First-principles data

We ran PET-MAD-S 1.6 (machine-learned potential) on Sc4As3Te (space group Cmmm) and found that its Debye temperature from elastic wave velocities is 388.8 K.
When Sc3FeS6 (space group R-3) is calculated with hybrid DFT (HSE06) (remark: doubtful: the run may have ended in a false, metastable or unconverged electronic or spin state), the maximum atom-resolved spin moment is 3.960 Bohr magnetons.
When MgSb4Se7 (space group C2/m) is calculated with r2SCAN+rVV10, the E_hull is 13 meV per atom, the atomization energy per atom is 3.13 eV per atom, the mass per unit volume is 5.48 g/cm³ and the formation energy per atom including spin-orbit coupling is -0.466 eV per atom.
We ran r2SCAN+rVV10 on P42/mnm TiO2(110) on F-43m CdSe(110) and found that its work of separation per unit area is 0.279 J/m2, its smallest cross-interface atomic separation is 2.48 angstrom and its interface dipole potential step ΔV is -0.492 eV.
We ran DFT (r2SCAN) on In6P3AsSb2 (space group P3m1) and found that its minimum optical phonon frequency ω_min at the Γ point (imaginary modes negative) is 25.86 1/cm, its orientation-averaged phonon thermal conductivity at 300 K is 10.83 W/(m·K), its lattice contribution to the thermal conductivity normal to the c axis at 300 K is 12.52 W/(m·K) and its Tr(κ_L)/3 at 300 K with zero isotopic mass variance is 10.87 W/(m·K).
We ran r2SCAN+rVV10 on C14H15N5O6 (space group Pc) and found that its splitting of the top two valence bands is 0.00 eV.
When AgV3O8 (space group P21/m) is calculated with r2SCAN+SOC (remark: The undoped crystal's own electrons and holes change the coefficient by 10 μV/K or more up to 10¹⁸ per cm³ at 600 K and up to 10²⁰ at 900 K, and the second set's often at heavier doping and lower temperature too. Those values, of which some even have their sign reversed, hang on the gap, and on giving electrons and holes the same relaxation time. r2SCAN usually makes a gap too narrow. HSE06 gives these bands a gap of 2.04 eV; The holes are so heavy that they may hop rather than move in bands, which the calculation assumes), the undoped electrical conductivity over relaxation time along the best-conducting direction at 600 K is 0.0057 ×10¹⁸ per Ω m s, the undoped electrical conductivity over relaxation time along the best-conducting direction at 900 K is 0.16 ×10¹⁸ per Ω m s, the undoped electrical conductivity normalised by relaxation time τ (second principal axis, 600 K) is 0.00091 ×10¹⁸ per Ω m s, the undoped electrical conductivity normalised by relaxation time τ (second principal axis, 900 K) is 0.018 ×10¹⁸ per Ω m s, the intrinsic conductivity per relaxation time σ/τ at 600 K along the least conductive axis is 0.00055 ×10¹⁸ per Ω m s and the intrinsic conductivity per relaxation time σ/τ at 900 K along the least conductive axis is 0.011 ×10¹⁸ per Ω m s.
When K4HgP2 (space group R-3m) is calculated with r2SCAN+rVV10, the volume is 35.0 A^3/atom. In experiments on K4HgP2 (R-3m), the volume is 35.78 Å³/atom (diffraction).
We ran r2SCAN+rVV10 with HSE06 band edges on R3m GeTe(11-20) deposited on R-3m RbErO2(10-14) (remark: 4f levels left out) and found that its E_v(GeTe) - E_v(RbErO2) is 2.26 eV and its E_c(GeTe) - E_c(RbErO2) is -2.13 eV.
We ran evGW@r2SCAN on ordered Y3Sc0.5Ga0.5N4 (space group P2/m) and found that its calculated bandgap energy is 0.98 eV.
When ordered Mg0.375Cd0.625Sb (space group P1) (temperature: 900, bands: hse06, carriers: holes, doping: 19) is calculated with r2SCAN's bands fitted to HSE06's (with spin-orbit coupling), the bandgap of the input band structure (HSE06 with SOC) is 0.71 eV.
We ran r2SCAN+rVV10 on RbK2Au3As2 (space group R-3m) and found that its average electron effective mass is 0.24 m_e.
When Tl2IF5 (space group P-1) is calculated with hybrid DFT (HSE06), the calculated single-layer band gap is 3.92 eV.
When electrons in Ba2YGaTe5 (space group Cmc21) is calculated with r2SCAN+SOC (remark: The undoped crystal's own electrons and holes change the coefficient by 10 μV/K or more up to 10¹⁸ per cm³ at 600 K and up to 10¹⁹ at 900 K, and the second set's often at heavier doping and lower temperature too. Those values hang on the gap, and on giving electrons and holes the same relaxation time. r2SCAN usually makes a gap too narrow. HSE06 gives these bands a gap of 0.82 eV), the maximum power factor divided by relaxation time at 300 K with a Seebeck coefficient magnitude of at least 100 μV/K is 3.8 ×10¹⁰ W/(m K² s).
We ran r2SCAN+rVV10 on P63/mmc Ti(10-10) deposited on Pnma Sn2S3(001) (remark: this method failed a lab check: work of separation) and found that its work of separation per unit area is 3.79 J/m2.
When Ca3MoN4 (space group Pmn21) is calculated with DFT (r2SCAN), the modulus of elasticity in shear is 31 GPa and the Young's modulus of elasticity is 82 GPa.
When C4H6O2N2 (space group P21/c) is calculated with r2SCAN+rVV10, the volume is 7.9 A^3/atom. Experiment gives C4H6O2N2 (P21/c) a volume of 8.22 Å³/atom (120 K, diffraction).
We ran r2SCAN with HSE06 band edges on v_S in SrSF (space group Cmce) (at the chemical potential limit most favorable to the defect) and found that its ΔE_f(q = 0) with the Fermi energy at the VBM is 0.78 eV.
When holes in La2CrO6 (space group C2/c) is calculated with r2SCAN+SOC, the absolute Seebeck coefficient S(T = 600 K) at doping level N = 1e+18 cm⁻³ is 831 uV/K, the absolute Seebeck coefficient S(T = 600 K) at doping level N = 1e+19 cm⁻³ is 632 uV/K, the absolute Seebeck coefficient S(T = 600 K) at doping level N = 1e+20 cm⁻³ is 434 uV/K and the absolute Seebeck coefficient S(T = 600 K) at doping level N = 1e+21 cm⁻³ is 235 uV/K.
We ran r2SCAN+D3(BJ)-ATM on YGa (space group Cmcm) and found that its volume is 23.6 A^3/atom. In experiments on it, the volume is 23.79 Å³/atom (diffraction).
We ran DFT (r2SCAN) on CoTaO4 (space group P-421m) and found that its net magnetization is 0.00 μ_B/atom.
When MgCd2(PO4)2 (space group P-1) is calculated with DFT (r2SCAN), the electron effective mass at 14° from the c axis is 0.40 m_e, the electron effective mass at 24° from [11−1] is 0.45 m_e and the effective electron mass at 13° to the a* axis is 0.49 m_e.
When RhCu2Zn3 (space group Cmmm) is calculated with DFT (r2SCAN), the perceptual lightness L* is 83, the colour parameter a* is 1, the b* is 10 and the CIELAB chroma C* is 10.
We ran r2SCAN+rVV10 on Ca3AsP (space group C2/c) and found that its electron effective mass along a direction 15° from [100] is 0.36 m_e, its conduction-band effective mass along b is 0.38 m_e and its m_e* at 15° from the ab-plane normal is 0.44 m_e.
When CuCoF6 (space group C2/m) is calculated with r2SCAN+U+rVV10, the net magnetization is 0.00 μ_B/atom.
When Ti4BTe2 (space group I4/m) is calculated with DFT (r2SCAN), the average DOS within approximately ±0.4 eV of the Fermi level is 0.807 states/eV per atom.
We ran revPBE0 on thorium disulfide (space group Fm-3m) and found that its calculated largest energy gap near the Fermi level is 4.103 eV and its calculated energy separation between the highest filled and lowest empty states is 4.103 eV.
We ran r2SCAN with HSE06 band edges on Li on Mg's site in Mg6ZrO8 (space group Fm-3m) (remark: further charges may be stable; The perfect crystal gains by a distortion that a defect or a carrier set off in another calculation, so it is probably unstable at 0 K, and these numbers are for the undistorted form) and found that its N_unpaired (q = 0) is 1 and its N_unpaired (q = -1) is 0.00.
We ran DFT (r2SCAN) on GaGe2As (space group R3m) and found that its mass per unit volume is 5.26 g/cm³, its energy relative to competing phases is 38 meV per atom and its atomization energy per atom is 3.56 eV per atom.
We ran DFT (r2SCAN) on ordered Cs0.5Rb0.5MgP (space group P4mm) and found that its average high-frequency dielectric constant is 5.613 and its orientationally averaged refractive index in the long-wavelength limit is 2.369.
When Heusler Co2MnSb (P = 6 GPa) is calculated with DFT-PBEsol, the minimum optical phonon frequency ω_min at the Γ point (imaginary modes negative) is 211.6 1/cm.
We ran DFT (r2SCAN) on HfZrTiPd4As4 (space group Pm) and found that its principal component of the electric field gradient at the hafnium site is -9.07 ×10²¹ V/m², its asymmetry parameter of the electric field gradient at Hf is 0.09, its magnitude of C_Q(Hf) is 739 MHz, its highest nuclear quadrupole resonance frequency of hafnium is 158 MHz, its principal component of the electric field gradient at the zirconium site is 4.32 ×10²¹ V/m² and its asymmetry parameter of the electric field gradient at Zr is 0.79.